| Formula | Symmetry | Theory | Result | measured |
|---|---|---|---|---|
| chalcopyrite silver indium telluride (AgInTe2) | - | PBEsol | mean linear thermal expansion coefficient at 300 K 5.150 10⁻⁶/K; mean Grüneisen parameter at 300 K 0.563; heat capacity at constant pressure at 300 K 97.56 J/(mol K); entropy at 298.15 K 189.44 J/(mol K) | linear thermal expansion coefficient = 5.5 10⁻⁶/K |
| rock salt lanthanum monoselenide (LaSe) | #225 | PET-OMAD-S (machine-learned potential) | mean linear thermal expansion coefficient at 300 K 6.947 10⁻⁶/K; mean Grüneisen parameter at 300 K 1.208; heat capacity at constant pressure at 300 K 48.84 J/(mol K); entropy at 298.15 K 85.50 J/(mol K) | heat capacity = 11.757 cal/(mol K) (298 K), standard entropy = 19.4 cal/(mol K) (298 K) |
| AlB2-type niobium diboride (NbB2) | - | PET-OMAD-S (machine-learned potential) | lowest optical phonon at the zone centre (negative if imaginary) 402.5 cm⁻¹; mean linear thermal expansion coefficient at 300 K 7.337 10⁻⁶/K; thermal expansion coefficient across the c axis at 300 K -4.373 10⁻⁶/K; thermal expansion coefficient along the c axis at 300 K 30.76 10⁻⁶/K; mean Grüneisen parameter at 300 K 1.820; heat capacity at constant pressure at 300 K 50.52 J/(mol K) | linear thermal expansion coefficient = 8 10⁻⁶/K, linear thermal expansion coefficient = 5.51 10⁻⁶/K (polycrystal, in the basal plane, 298 to 1023 K, high-temperature X-ray diffraction), linear thermal expansion coefficient = 8.4 10⁻⁶/K (along c), heat capacity = 48 J/(mol K) (hexagonal) |
| Ga2IrLi | #225 | PET-OMAD-S (machine-learned potential) | lowest optical phonon at the zone centre (negative if imaginary) 144.9 cm⁻¹; mean linear thermal expansion coefficient at 300 K 13.86 10⁻⁶/K; mean Grüneisen parameter at 300 K 1.901; heat capacity at constant pressure at 300 K 93.56 J/(mol K); entropy at 298.15 K 131.12 J/(mol K) | - |
| SnTlSr | #186 | a learned potential, harmonic, at constant volume, on a structure that the potential relaxed and DFT didn't | harmonic heat capacity at 298 K by a learned potential 73.5 J/(mol K) | - |
| Mg2SrN2 | #164 | harmonic phonons in HSE06 (as a correction to r2SCAN's) | ratio of the lowest phonon gap's upper edge to its lower (1 if there is no gap) by HSE06 1.00; zero-point energy by HSE06 60.1 meV per atom; vibrational entropy at 298 K by HSE06 98.5 J/(mol K); harmonic heat capacity at 298 K by HSE06 100.0 J/(mol K) | - |
| Zr(SO4)2 | P-3m1 | a learned potential, harmonic, on a structure that the potential relaxed and DFT didn't | ratio of the lowest phonon gap's upper edge to its lower (1 if there is no gap) by a learned potential 1.09; zero-point energy by a learned potential 98.1 meV per atom; vibrational entropy at 298 K by a learned potential 188 J/(mol K) | Zr(SO4)2 (Pnma): standard entropy = 133.05 J/(mol K) (298.15 K) |
| TaTi2 | #191 | PBEsol, quasi-harmonic to first order, at constant pressure | heat capacity at constant pressure at 300 K by PBEsol 75.0 J/(mol K) | - |